First-principles data

CdY2SiO6 (R-3, No. 148), at the lattice parameters of CdLa2SiO6 by SevenNet-l3i5 (machine-learned potential) → softest optical mode frequency at q = 0 (negative if unstable) 106.8 cm^-1
KBeP3O9 (P212121) by r²SCAN+rVV10 → V/N 13.5 Å3/atom; vs measured: volume 13.77 Å³/atom (diffraction)